Calculated properties

Formula, Space group, Case, Method, Remark, Result, observed
SrLa4Au5, P4/mmm, -, DFT (r2SCAN), -, plasma frequency 4.56 eV; rms Fermi velocity 5.66 ×10⁵ m/s; resistivity times mean free path 13.9 ×10⁻¹⁶ Ω m²; lowest plasma frequency 3.95 eV; highest plasma frequency 4.84 eV; resistivity times mean free path along best axis 12.2 ×10⁻¹⁶ Ω m², -
Sc2RhIn, Fm-3m, -, r2SCAN+rVV10, -, density 6.67 g/cm³; energy above competing phases 134 meV/atom; cohesive energy 4.91 eV/atom; states at Fermi level 0.55 per eV per atom, -
Cmcm YGe(010) on Fm-3m SrO(100), -, -, r2SCAN+rVV10, this method failed a lab check: work of separation, work of separation 0.692 J/m², -
MnVO4·H2O, C2/c, -, r2SCAN+U, -, "electrons per atom (filled shells, Mn 3d) 4.8; band centre from the valence band top (filled shells, Mn 3d) -3.12 eV; electrons per atom (filled shells, V 3d) 2.9; band centre from the valence band top (filled shells, V 3d) -3.43 eV; electrons per atom (filled shells, O 2p) 4.9; band centre from the valence band top (filled shells, O 2p) -2.84 eV", -
α-BaZn2As2, Pnma, Zn on Ba's site, r2SCAN with HSE06 band edges, -, zero phonon line (hole capture at charge -1) 0.60 eV; relaxation energy (hole capture at charge -1) 0.50 eV; mean phonon energy (hole capture at charge -1) 11 meV; lower bound on the Huang Rhys factor (hole capture at charge -1) 46.1; classical barrier to nonradiative capture (hole capture at charge -1) 0.00 eV, -
SrCr2(SeO3)4, P2/m, -, r2SCAN+U, -, Curie Weiss temperature -22 K, -
Cu3Au-type HfPt3, -, -, MACE-MPA-0 (machine-learned potential), -, volume 16 Å³ per atom, HfPt3 (P63/mmc): volume 15.83 Å³/atom (diffraction)
MgSc2GeO6, R3, "Zr_Sc center (site 1 of 2), on 1 of 14 sublattice sites", DFT-PBEsol, "doubtful: the moment doesn't fit the electron count, so bands are partly filled on this k-mesh", calculated widest gap near the Fermi level 4.149 eV; calculated gap between filled and empty levels 0.000 eV, -
NbFeIr, Imma, -, DFT (r2SCAN), -, shear modulus 112 GPa; Young's modulus 292 GPa; Poisson ratio 0.30; density 12.7 g/cm³; hydrostatic bulk modulus 238 GPa; universal anisotropy index 0.22, -
HfNb2Mo, P4/mmm, -, DFT (r2SCAN), -, states at Fermi level with spin-orbit coupling 1.20 per eV per atom, -
Cs3NpCl6, C2/m, -, r2SCAN+rVV10 shifted to the HSE06 gap, -, refractive index at 589 nm (along b) 1.61; refractive index at 589 nm (at 60° from c) 1.62; refractive index at 589 nm (at 30° from a) 1.63, -
ScAsO3, Pnma, -, DFT (r2SCAN), -, shear modulus 72 GPa; Young's modulus 183 GPa, -